crystal; symmetry; system; functional; remark; result; experimental value
tetragonal SrNiRuGe2; I-4m2, No. 119; -; GAM; -; cell volume per atom 19.1 A^3/atom; -
hexagonal CaO; P6_3/mmc, No. 194; -; r2SCAN; without LO-TO splitting; highest-frequency Γ mode without LO–TO splitting 384 cm⁻¹; CaO (Fm-3m): highest zone-centre phonon = 295 cm⁻¹ (infrared dielectric response)
MnP-type RhSi; -; -; r2SCAN; -; "s11(0 K) 2.87 1/TPa; s33(0 K) 4.33 1/TPa; s13(0 K) -0.58 1/TPa"; -
monoclinic Ba2GaO2N; C2/c, No. 15; -; Meep, on r2SCAN with the gap of HSE06; -; "wire-grid polarisation extinction ratio for 193 nm light 30.6 dB; wire grid polarizer transmission (193 nm) 28 %"; -
PrRhI; P-3m1; -; r2SCAN+D4; -; "rigidity modulus 14 GPa; elastic modulus (E) 37 GPa"; -
Cu2O; Imma; -; r2SCAN with spin–orbit coupling; The undoped crystal's own electrons and holes change the coefficient by 10 μV/K or more up to 10²⁰ per cm³ at 300 K, up to 10²¹ at 600 K and up to 10²¹ at 900 K, and the second set's often at heavier doping and lower temperature too. Those values, of which some even have their sign reversed, hang on the overlap, and on giving electrons and holes the same relaxation time. r2SCAN can close a real gap. HSE06 gives these bands a gap of 0.80 eV; "Seebeck coefficient at zero doping and 300 K with 1/τ(E) ∝ DOS(E) -33 μV K⁻¹; Seebeck coefficient at zero doping and 600 K with 1/τ(E) ∝ DOS(E) -31 μV K⁻¹; Seebeck coefficient at zero doping and 900 K with 1/τ(E) ∝ DOS(E) -30 μV K⁻¹"; -
orthorhombic Cu2CdSiS4; Pmn2_1, No. 31; -; r2SCAN; -; "principal EFG component Vzz at the Si site 0.108 ×10²¹ V/m²; η of the EFG at Si 0.82"; -
tetragonal ScZr2Ga9; P4/mmm, No. 123; -; r2SCAN; -; "Sc-3d N(EF) per eV per Sc atom 0.32; Zr-4d N(EF) per eV per Zr atom 0.41; Ga-4s N(EF) per eV per Ga atom 0.087; Ga-4p N(EF) per eV per Ga atom 0.16"; -
tetragonal K2TcBr5Cl; I4mm, No. 107; -; r2SCAN+rVV10; -; splitting between the top valence band and the next same-spin band 0.00 eV; -
tetragonal PbSnTe2; P4/mmm, No. 123; electrons as charge carriers; HSE06 with spin–orbit coupling; -; (S²σ/τ)_max at T = 300 K subject to abs(S) ≥ 100 μV/K 6.2 ×10¹⁰ W/(m K² s); -
hexagonal ZrN; P6_3/mmc, No. 194; -; r2SCAN; -; cell volume per atom 12.1 A^3/atom; ZrN (Fm-3m): volume = 11.99 Å³/atom (diffraction)
orthorhombic La3CeO4Cl4; Pmm2, No. 25; -; r2SCAN+U; -; a-axis hole effective mass 14 mₑ; -
Ti2ZrNi4Sb4; I-42m; +4.5% shear strain between [100] and [001]; PBEsol; -; theoretical Eg^dir 0.968 eV; -
Y6PdBr10; P-1; at 300 K; r2SCAN+rVV10; -; "lattice contribution to the thermal conductivity parallel to a 1.1 W/m·K; lattice thermal conductivity along the b axis 0.91 W/m·K; lattice part of the thermal conductivity along c 0.83 W/m·K"; -
triclinic C9H4ClErN2O8; P-1, No. 2; -; r2SCAN+rVV10; -; "number of electrons in occupied 2p states per N atom 3.7; normalized first moment of the occupied N 2p projected density of states about the VBM -4.49 eV; number of electrons in occupied 1s states per H atom 0.6; normalized first moment of the occupied H 1s projected density of states about the VBM -6.52 eV; number of electrons in occupied 3p states per Cl atom 1.4; normalized first moment of the occupied Cl 3p projected density of states about the VBM -9.46 eV"; -
monoclinic LiAg2NpS4; P2/m, No. 10; -; HSE06; -; theoretical smallest direct band-gap energy Eg,dir 0.27 eV; -
hexagonal SrCuAs; P6_3/mmc, No. 194; Sr vacancy defect; r2SCAN with HSE06 band edges; -; "acceptor ionization energy (0/−1) 0.01 eV; (0/−1) defect level below the bottom of the conduction band 0.53 eV; (−1/−2) defect level above the top of the valence band 0.04 eV; (−1/−2) defect level below the bottom of the conduction band 0.50 eV"; -
CaGeO3 perovskite; Pnma; at 600 K; r2SCAN; -; "third-order force as a percentage of the second-order force for classical thermal displacements 20; Γ_4ph as a percentage of Γ_total for heat-carrying phonons 11; percentage of lattice thermal conductivity from wave-like tunnelling 24"; -
orthorhombic CsAuUTe3; Cmcm, No. 63; -; r2SCAN+rVV10; -; "principal EFG component Vzz at the Cs site 4.09 ×10²¹ V/m²; η of the EFG at Cs 0.37; Cs NQCC (absolute value) 0.340 MHz; highest NQR transition frequency for Cs 0.072 MHz"; -
LaCuSe2; P21/c; -; r2SCAN; -; "optical permittivity ε_opt 9.28; lattice contribution to the permittivity ε_latt 9.85; refractive index 3.05; refractive index anisotropy (Δn) 0.172; normal-incidence reflectance below the band gap 0.256; high-frequency polarizability α∞ 16.4 Å³ per formula unit"; -
orthorhombic BaSb2Xe5F22; Fmmm, No. 69; -; r2SCAN; -; "energy above hull (E_hull) 0.0 meV atom⁻¹; cohesive energy per atom 2.65 eV atom⁻¹; ρ 4.17 g/cm3; formation energy E_f calculated with spin–orbit coupling (SOC) -1.771 eV atom⁻¹"; -
orthorhombic KGaSb4; Pnma, No. 62; -; r2SCAN+rVV10; -; "rigidity modulus 18.6 GPa; elastic modulus (E) 45.2 GPa; Poisson ratio (ν) 0.21; ρ 5.08 g/cm3; bulk modulus B 25.1 GPa; universal anisotropy index A^U 0.39"; -
monoclinic La(SeO3)F; P2_1/m, No. 11; -; r2SCAN; -; E_form -2.54 eV atom⁻¹; -
orthorhombic Ru3Ga2Ge; Cmmm, No. 65; -; r2SCAN; -; "nearest-neighbour bond length d(Ru–Ge) 2.55 Å; nearest-neighbour bond length d(Ru–Ga) 2.60 Å"; -